Computed values

crystal	symmetry	system	theory	Gibbs free energy relative to the stable Pourbaix phases at 1.23 V and pH 7 [eV per atom]	fraction of atoms, not counting oxygen and hydrogen, that pass into solution or the gas phase at pH 7 and a potential of 1.23 V [%]	volume ratio of oxygen-containing solid products to the parent phase at pH 7 and 1.23 V
MgTi4N5	Immm	pH: 7	a Pourbaix diagram (r²SCAN+rVV10, with tabulated energies of ions and oxides)	3.22	60	1.3
Hf11Ga10	I4/mmm	pH: 7	a Pourbaix diagram (r²SCAN, with tabulated energies of ions and oxides)	7.81	0.00	1.7